DFT results

Formula & Symmetry & System & Functional & Remark & Calculated energy gap [eV] & lab value \\
\hline
orthorhombic perovskite SrZrO3 & Pnma & - & HSE06 & - & 5.31 & - \\
Li2GeO3 & Cmc21 & - & HSE06 & - & 5.67 & optical gap 6.0 eV \\
BaSrTbBiO6 & F-43m & - & HSE06 & 4f levels left out & 3.90 & - \\
orthorhombic AuMnZrS4 & Imma & - & mBEEF & - & 0.00 & - \\
C11b Cr2Al & - & +0.5% axial strain in the [001] direction & HSE06 & - & 0.00 & - \\
orthorhombic CaIrGa2Al2 & Pmma & - & r²SCAN & - & 0.00 & - \\
trigonal AcUZrO6 & P-31c & - & HSE06 & - & 3.81 & - \\
tetragonal ordered GaSb0.5As0.5 & I-42d & - & evGW0 & - & 1.15 & GaSb0.5As0.5 (alloy, F-43m): band gap 0.81 eV \\